Simulation summary

crystal	symmetry	case	theory	largest spin moment on one atom [μB]	measured
rhombohedral CoGeO₃ (cobalt metagermanate)	R32	spins alternating (10-10) planes	BEEF-vdW	2.557	CoGeO3 (C2/c): ordered moment 4.39 μB (single crystal, for Co, 3 K, single-crystal neutron diffraction)